Computed values

compound, space group, case, theory, result, measured
CsLiHgF6, P-31c, -, PET-MAD-S 1.6 (machine-learned potential), Voigt–Reuss–Hill shear modulus 8.28 GPa; Young's modulus (Voigt–Reuss–Hill average) 22.47 GPa; largest normal-mode wavenumber at the simulation cell's Brillouin-zone center 481.7 1/cm; energy relative to the ordered P312 structure -0.314 meV per atom; VRH Poisson's ratio 0.356; longitudinal sound velocity vl (polycrystalline) 2.869 km/s, -
Cu3 Se2 Te2 V1, #119, -, MACE-MPA-0 (machine-learned potential), Voigt–Reuss–Hill shear modulus 19.43 GPa; Young's modulus (Voigt–Reuss–Hill average) 47.42 GPa; largest normal-mode wavenumber at the simulation cell's Brillouin-zone center 315.6 1/cm; energy relative to the ordered Cmm2 structure 5.442 meV per atom; VRH Poisson's ratio 0.220; longitudinal sound velocity vl (polycrystalline) 3.124 km/s, -
Au1 Nb2 Pt1, #65, -, MACE-MPA-0 (machine-learned potential), Voigt–Reuss–Hill shear modulus 80.95 GPa; Young's modulus (Voigt–Reuss–Hill average) 216.4 GPa; VRH Poisson's ratio 0.337; longitudinal sound velocity vl (polycrystalline) 4.825 km/s; transverse acoustic velocity vT in polycrystalline form 2.396 km/s; Debye temperature from elastic constants 311.3 K, -
C15 NbCo2, -, -, PET-OMat-S (machine-learned potential), Voigt–Reuss–Hill shear modulus 111.3 GPa; Young's modulus (Voigt–Reuss–Hill average) 282.2 GPa; stiffness matrix element C11 325.1 GPa; stiffness matrix element C12 140.8 GPa; stiffness matrix element C44 126.3 GPa; VRH Poisson's ratio 0.267, Young's modulus = 290 GPa (nanoindentation)
β-Ga2Se3, -, -, r²SCAN, Voigt–Reuss–Hill shear modulus 22.87 GPa; Young's modulus (Voigt–Reuss–Hill average) 55.95 GPa; VRH Poisson's ratio 0.223; longitudinal sound velocity vl (polycrystalline) 3.605 km/s; transverse acoustic velocity vT in polycrystalline form 2.153 km/s, Ga2Se3 (F-43m): Young's modulus = 60.5 GPa (Berkovich nanoindentation)
B2 In2 O4 S1 Se1, #8, -, SevenNet-0 (machine-learned potential), Voigt–Reuss–Hill shear modulus 10.10 GPa; Young's modulus (Voigt–Reuss–Hill average) 27.39 GPa; VRH Poisson's ratio 0.356; longitudinal sound velocity vl (polycrystalline) 3.413 km/s; transverse acoustic velocity vT in polycrystalline form 1.612 km/s; Debye temperature from elastic constants 205.3 K, -
Ag2 H1 P1 S4, #1, -, PET-MAD-S 1.6 (machine-learned potential), Voigt–Reuss–Hill shear modulus 10.31 GPa; Young's modulus (Voigt–Reuss–Hill average) 27.05 GPa; VRH Poisson's ratio 0.312; longitudinal sound velocity vl (polycrystalline) 3.124 km/s; transverse acoustic velocity vT in polycrystalline form 1.634 km/s; Debye temperature from elastic constants 199.8 K, -
Al1 Co2 Ti3, #123, -, MACE-MPA-0 (machine-learned potential), Voigt–Reuss–Hill shear modulus 57.21 GPa; Young's modulus (Voigt–Reuss–Hill average) 152.8 GPa; stiffness matrix element C11 230.3 GPa; stiffness matrix element C12 98.29 GPa; stiffness matrix element C13 124.8 GPa; stiffness matrix element C33 240.8 GPa, -
Bi1 Cl6 Mg1 Rb1, #149, -, PET-OMAD-S (machine-learned potential), Voigt–Reuss–Hill shear modulus 5.77 GPa; Young's modulus (Voigt–Reuss–Hill average) 15.33 GPa; stiffness matrix element C11 30.54 GPa; stiffness matrix element C12 17.27 GPa; stiffness matrix element C13 10.46 GPa; stiffness matrix element C33 13.42 GPa, -
Ga1 Ni1 Ru1 Zn1, #216, -, PET-OMat-S (machine-learned potential), Voigt–Reuss–Hill shear modulus 68.90 GPa; Young's modulus (Voigt–Reuss–Hill average) 182.6 GPa; stiffness matrix element C11 231.9 GPa; stiffness matrix element C12 144.9 GPa; stiffness matrix element C44 93.80 GPa; VRH Poisson's ratio 0.325, -
Zr3TaNi2, Fmm2, -, SevenNet-0 (machine-learned potential), Voigt–Reuss–Hill shear modulus 21.30 GPa; Young's modulus (Voigt–Reuss–Hill average) 60.98 GPa; VRH Poisson's ratio 0.431; longitudinal sound velocity vl (polycrystalline) 4.455 km/s; transverse acoustic velocity vT in polycrystalline form 1.548 km/s; Debye temperature from elastic constants 200.6 K, -
Al4 As3 P1, #25, -, GGA-PBEsol, Voigt–Reuss–Hill shear modulus 41.04 GPa; Young's modulus (Voigt–Reuss–Hill average) 104.3 GPa; VRH Poisson's ratio 0.271; Vickers hardness predicted by an empirical model 6.197 GPa; longitudinal sound velocity vl (polycrystalline) 6.196 km/s, -
Ta3Ag2, I4/mmm, -, MACE-MPA-0 (machine-learned potential), Voigt–Reuss–Hill shear modulus 38.66 GPa; Young's modulus (Voigt–Reuss–Hill average) 104.7 GPa; stiffness matrix element C11 192.7 GPa; stiffness matrix element C12 144.5 GPa; stiffness matrix element C13 114.0 GPa; stiffness matrix element C33 104.2 GPa, -
Au2 Ga1 Hf2 In1, #160, superlattice period 2 + 2, PET-MAD-S 1.6 (machine-learned potential), Voigt–Reuss–Hill shear modulus 36.63 GPa; Young's modulus (Voigt–Reuss–Hill average) 100.1 GPa; VRH Poisson's ratio 0.367; longitudinal sound velocity vl (polycrystalline) 3.763 km/s; transverse acoustic velocity vT in polycrystalline form 1.727 km/s; Debye temperature from elastic constants 209.7 K, -
Au1 Ni8 Rh1 V2, #115, -, MACE-MPA-0 (machine-learned potential), Voigt–Reuss–Hill shear modulus 94.96 GPa; Young's modulus (Voigt–Reuss–Hill average) 249.2 GPa; stiffness matrix element C11 364.6 GPa; stiffness matrix element C12 146.9 GPa; stiffness matrix element C13 164.1 GPa; stiffness matrix element C33 311.8 GPa, -
C1 Ga1 Ti1 Zr1, #6, superlattice period 1 + 1, SevenNet-0 (machine-learned potential), Voigt–Reuss–Hill shear modulus 50.16 GPa; Young's modulus (Voigt–Reuss–Hill average) 132.7 GPa; VRH Poisson's ratio 0.322; longitudinal sound velocity vl (polycrystalline) 5.689 km/s; transverse acoustic velocity vT in polycrystalline form 2.913 km/s; Debye temperature from elastic constants 389.5 K, -
In1 S1 Se1 Y1, #160, -, SevenNet-0 (machine-learned potential), Voigt–Reuss–Hill shear modulus 15.13 GPa; Young's modulus (Voigt–Reuss–Hill average) 39.82 GPa; stiffness matrix element C11 64.98 GPa; stiffness matrix element C12 24.34 GPa; stiffness matrix element C13 22.34 GPa; stiffness matrix element C33 57.54 GPa, -
Ca1 Se1 Sn1 Te1, #25, -, GGA-PBEsol, Voigt–Reuss–Hill shear modulus 21.42 GPa; Young's modulus (Voigt–Reuss–Hill average) 54.69 GPa; VRH Poisson's ratio 0.277; longitudinal sound velocity vl (polycrystalline) 3.643 km/s; transverse acoustic velocity vT in polycrystalline form 2.024 km/s; Debye temperature from elastic constants 218.4 K, -
Ag2 Ba1 P2 Sr1, #164, -, GGA-PBEsol, Voigt–Reuss–Hill shear modulus 37.88 GPa; Young's modulus (Voigt–Reuss–Hill average) 94.26 GPa; stiffness matrix element C11 135.2 GPa; stiffness matrix element C12 42.76 GPa; stiffness matrix element C13 35.15 GPa; stiffness matrix element C33 78.09 GPa, -
Ba1 O6 Pt1 Te1, #149, -, r²SCAN, Voigt–Reuss–Hill shear modulus 40.33 GPa; Young's modulus (Voigt–Reuss–Hill average) 107.0 GPa; stiffness matrix element C11 200.5 GPa; stiffness matrix element C12 110.0 GPa; stiffness matrix element C13 60.56 GPa, -
Au1 Cu2 Se4 V1, #111, -, PET-MAD-S 1.6 (machine-learned potential), Voigt–Reuss–Hill shear modulus 19.55 GPa; Young's modulus (Voigt–Reuss–Hill average) 49.71 GPa; stiffness matrix element C11 72.40 GPa; stiffness matrix element C12 21.09 GPa; stiffness matrix element C13 15.26 GPa; stiffness matrix element C33 78.57 GPa, -
Ru6Pt, C2/m, -, PET-OMAD-S (machine-learned potential), Voigt–Reuss–Hill shear modulus 194.0 GPa; Young's modulus (Voigt–Reuss–Hill average) 483.3 GPa; VRH Poisson's ratio 0.246; longitudinal sound velocity vl (polycrystalline) 6.407 km/s; transverse acoustic velocity vT in polycrystalline form 3.721 km/s; Debye temperature from elastic constants 515.4 K, -
Cd1 In1 S1 Sb1, #160, -, BEEF-vdW, Voigt–Reuss–Hill shear modulus 16.47 GPa; Young's modulus (Voigt–Reuss–Hill average) 43.18 GPa; stiffness matrix element C11 62.96 GPa; stiffness matrix element C12 26.11 GPa; stiffness matrix element C13 23.12 GPa; stiffness matrix element C33 71.43 GPa, -
Br2 I2 Pb1 Tl2, #12, -, PET-MAD-S 1.6 (machine-learned potential), Voigt–Reuss–Hill shear modulus 5.25 GPa; Young's modulus (Voigt–Reuss–Hill average) 14.15 GPa; largest normal-mode wavenumber at the simulation cell's Brillouin-zone center 121.7 1/cm; VRH Poisson's ratio 0.346; longitudinal sound velocity vl (polycrystalline) 1.899 km/s; transverse acoustic velocity vT in polycrystalline form 0.921 km/s, -